Computed values

When La4GeSbS2 in P2/m is calculated with r2SCAN+rVV10, the atomic volume is 29 Å3/atom.

We ran DFT (r2SCAN) on PuHg8 in I4/mmm, No. 139 and found that its atomic volume is 25 Å3/atom.

When Sn4SbTeSe2 in P2/m, No. 10 is calculated with r2SCAN+rVV10, the atomic volume is 28 Å3/atom.

We ran DFT (r2SCAN) on monoclinic SrNb2O6 and found that its atomic volume is 13 Å3/atom. When SrNb2O6 (P21/c) is measured, the volume is 13.18 Å³/atom (diffraction).

We ran r2SCAN+rVV10 on CsKBa2I6 in R3, No. 146 and found that its atomic volume is 54 Å3/atom.

When Pb2MnPuO6 in C2/m, No. 12 is calculated with r2SCAN+U, the atomic volume is 14 Å3/atom.

When HfPtSe3Te in P3m1, No. 156 is calculated with vdW-DF, the atomic volume is 28 Å3/atom.

When Rb2UB2O7 in C2/c, No. 15 is calculated with DFT (r2SCAN), the atomic volume is 16 Å3/atom.